At the r²SCAN+U and HSE06 level, Cr<sub>2</sub>CaBa<sub>2</sub>O<sub>6</sub> [#139] shows a max. polar LO freq. of 663 cm⁻¹.

At the r2SCAN level, Eu2H3Cl [P-3m1] shows a first-neighbor distance r(Eu–H) of 2.34 angstrom, a minimum H–H interatomic distance of 2.54 angstrom and a first-neighbor distance r(Eu–Cl) of 3.08 angstrom.

At the r2SCAN level, ZnAg<sub>2</sub>Mg<sub>2</sub>Sc<sub>5</sub> [#127] shows an ω<sub>p</sub> of 2.68 eV, a v<sub>F</sub>,rms of 2.81 ×10⁵ m/s, a ρ<sub>0λ</sub> product of 21.5 ×10⁻¹⁶ Ω m², a plasma frequency along the direction where it is lowest of 2.30 eV, a largest principal plasma frequency of 3.30 eV and a ρ<sub>0λ</sub> along the best axis of 16.0 ×10⁻¹⁶ Ω m².

At the r2SCAN level, CuRh [#59] shows an unscreened Drude plasma energy of 5.13 eV, a smallest principal Drude plasma energy ħω_p of 4.29 eV, a position of the lowest plasmon resonance of 23.18 eV, a plasmonic quality factor −ε<sub>1</sub>/ε<sub>2</sub> at 633 nm of 0.59, a solar absorptance α<sub>s</sub> (opaque) of 28 % and a daylight transmittance of a 10 nm film of 16 %.

At the r2SCAN level, BaZr2S4 [Cmcm] shows a magnitude of the Zr quadrupole coupling constant of 14.5 MHz and a position of the highest-frequency peak in the zirconium NQR spectrum of 3.99 MHz.

At the r2SCAN level, SnTl<sub>2</sub>Ce [#123] shows a bandwidth of hyperbolic dispersion of 0.00 eV and an avg. Im ε<sub>inter</sub> for λ from 800 to 2500 nm of 51.

According to r²SCAN+U, KFe<sub>3</sub>C<sub>4</sub>O<sub>12</sub> [#5] has a first-neighbor distance r(C–O) of 1.25 angstrom, a first-neighbor distance r(Fe–O) of 1.96 angstrom and a first-neighbor distance r(K–O) of 2.57 angstrom.

According to r²SCAN with HSE06 band edges, v(B) in BCl2KO3Zn2 [R32] (in the growth that favours it most) has a defect formation energy at the valence band maximum (q = -3) of 15.15 eV.

At the r2SCAN level, PtCr<sub>2</sub>MoN [#123] shows a reflectivity for light of wavelength 450 nm of 56 %, a reflectivity for light of wavelength 550 nm of 52 %, a reflectivity for light of wavelength 633 nm of 56 % and a reflectivity for light of wavelength 650 nm of 57 %.

According to HSE06, FeCeGe<sub>3</sub> [#107] (-1% uniaxial strain along [001]) has a calculated bandgap of 0.00 eV. In experiments on unstrained FeCeGe3 (BaNiSn3 type, I4mm), the band gap is 0 eV (a metal, no gap).

According to r2SCAN, Zn<sub>4</sub>CaLi<sub>2</sub> [#139] has a bulk modulus B<sub>0</sub> of 47 GPa.

At the r²SCAN+rVV10 shifted to the HSE06 gap level, Cs<sub>6</sub>H<sub>2</sub>BrF<sub>3</sub> [#12] shows a long-wavelength refractive index of 1.62, a clamped-ion dielectric permittivity ε(∞) of 2.61, a refractive index at 589 nm of 1.64, a long-wavelength birefringence of 0.013, a birefringence at 589 nm of 0.014 and an Abbe number V<sub>d</sub> of 31.

At the r2SCAN level, LuHSe [#187] shows a lutetium electric field gradient (V<sub>zz</sub>) of 6.66 ×10²¹ V/m², a (V<sub>xx</sub> − V<sub>yy</sub>)/V<sub>zz</sub> at the Lu site of 0.00, a magnitude of the Lu quadrupole coupling constant of 562 MHz, a position of the highest-frequency peak in the lutetium NQR spectrum of 120 MHz, a hydrogen electric field gradient (V<sub>zz</sub>) of -0.52 ×10²¹ V/m² and a (V<sub>xx</sub> − V<sub>yy</sub>)/V<sub>zz</sub> at the H site of 0.00.

At the r²SCAN+rVV10 with HSE06 band edges level, Gd on Ag's site in K3Ag3As2 [R-3m] shows an unpaired electron count excluding 4f shells at charge +2 of 0.00 and an unpaired electron count excluding 4f shells at charge +1 of 1.

According to r2SCAN, SrMgZnF6 [P-31c] has a fluorine electric field gradient (V<sub>zz</sub>) of -4.03 ×10²¹ V/m² and a (V<sub>xx</sub> − V<sub>yy</sub>)/V<sub>zz</sub> at the F site of 0.94.

According to HSE06+D3(BJ), MoW<sub>3</sub>S<sub>3</sub>Se<sub>5</sub> [#156] (at 1.5 GPa) has an atomic volume of 17.7 A^3/atom.

At the r²SCAN+U level, PtFeO<sub>4</sub> [#65] shows a total magnetic moment per atom of 0.00 μB per atom.

According to HSE06, the Zn<sub>Si</sub>-Na<sub>i</sub> complex in Si-I has a complex binding energy for Zn<sub>Si</sub>′ + Na<sub>i</sub><sup>•</sup> → (Zn<sub>Si</sub>-Na<sub>i</sub>)<sup>×</sup> (positive = bound) of 0.83 eV and a complex binding energy for Zn<sub>Si</sub>′′ + Na<sub>i</sub><sup>•</sup> → (Zn<sub>Si</sub>-Na<sub>i</sub>)′ (positive = bound) of 1.17 eV.

According to r2SCAN, Zn<sub>3</sub>Cu<sub>7</sub>Ir [#8] has an atomic volume of 12.8 A^3/atom.

At the r²SCAN+rVV10 with HSE06 band edges level, hexagonal AlN(10-10) contacted by orthorhombic ScGe(001) (remark: this method failed a lab check: a barrier's change between two metals on one substrate) shows an electron barrier height of 2.47 eV and a hole barrier height of 3.18 eV.

At the HSE06 level, Ir<sub>3</sub>V [#194] (remark: doubtful) shows an electronic DOS in a window of about ±0.2 eV centered on the Fermi energy of 0.293 states/eV per atom.

At the PBE0 level, a vacancy of O next to interstitial H in InGaZnO4 [P2/m] (an ordered alloy) (remark: v_O–H_i(+3) may not be converged) shows a transition level (+1/+3) above E<sub>v</sub> of 2.22 eV.

At the SevenNet-0 (machine-learned potential) level, K<sub>2</sub>TeO<sub>4</sub> [#139] shows an atomic volume of 15.7 A^3/atom. In the lab, K2TeO4 (Pnma) shows a volume of 18.52 Å³/atom (diffraction).

At the r²SCAN+rVV10 level, V2Sn3SSe9 [P3m1] (on the lattice of Ta2Sn3SSe9) shows a total magnetic moment per atom of 0.14 μB per atom.